First-principles data

## RbGe2SbCl8 (P-1)
r²SCAN+rVV10 results
ΔEf: -1.2 eV per atom

## NaCd2AlSe3S (Cm)
DFT-r2SCAN results
ΔEf: -1.0 eV per atom

## AgIn5Ga4 (P4/mmm)
DFT-r2SCAN results
ΔEf: 0.1 eV per atom

## CrNi9Si2 (P4/mmm)
DFT-r2SCAN results
ΔEf: -0.3 eV per atom

## SrSnSe2 (P2_1/m)
r²SCAN+rVV10 results
ΔEf: -1.4 eV per atom

## TaNb2Sn (Ama2)
DFT-r2SCAN results
ΔEf: -0.2 eV per atom

## Ti5Ge3 (P6_3/mcm)
optB88-vdW results
ΔEf: -0.7 eV per atom
measured: formation enthalpy = -558 kJ/mol (by the third law with an estimated entropy, at 298 K, by Knudsen effusion mass spectrometry)

## PdPtH6 (R-3)
DFT (LDA) results
remark: doubtful: it includes the strain energy of another functional's geometry
ΔEf: -0.1 eV per atom

## Ho4Ni11In20 (C2/m)
DFT-r2SCAN results
ΔEf: -0.4 eV per atom

## HfTi2 (P-62m)
DFT (LDA) results
remark: doubtful: it includes the strain energy of another functional's geometry
ΔEf: 0.1 eV per atom

## Rb2SrCdF6 (Fm-3m)
DFT-r2SCAN results
ΔEf: -3.2 eV per atom

## LiTh2B3N6 (C2/c)
DFT-PBEsol results
ΔEf: -1.3 eV per atom

## HfPdCu (P4/nmm)
DFT-r2SCAN results
ΔEf: -0.5 eV per atom

## CsErCuSe3 (Cmcm)
r²SCAN+rVV10 results
ΔEf: -1.4 eV per atom

## ZrCuGaAl (Pmmm)
DFT-r2SCAN results
ΔEf: -0.5 eV per atom

## Zn2SbI (I-42d)
DFT-r2SCAN results
ΔEf: -0.3 eV per atom

## Tl2NbI4Br2 (C2/m)
r²SCAN+rVV10 results
ΔEf: -0.8 eV per atom

## Sc4BiPSe2 (P2/m)
DFT-r2SCAN results
ΔEf: -1.5 eV per atom

## C8H17NO8 (P-1)
r²SCAN+rVV10 results
ΔEf: -0.6 eV per atom

## Ni3GeTe2, 2D sheet
HSE06+D3(BJ) results
remark: doubtful: it includes the strain energy of another functional's geometry
ΔEf: -0.2 eV per atom

## HfPt2Al3 (Pmc2_1)
DFT-r2SCAN results
ΔEf: -1.0 eV per atom

## Sr3Pd2P4 (C2/m)
DFT-r2SCAN results
ΔEf: -1.1 eV per atom

## MgInAlS4 (P2/m)
r²SCAN+rVV10 results
ΔEf: -1.2 eV per atom

## Y2RhAuGa4 (Amm2)
DFT-r2SCAN results
ΔEf: -0.8 eV per atom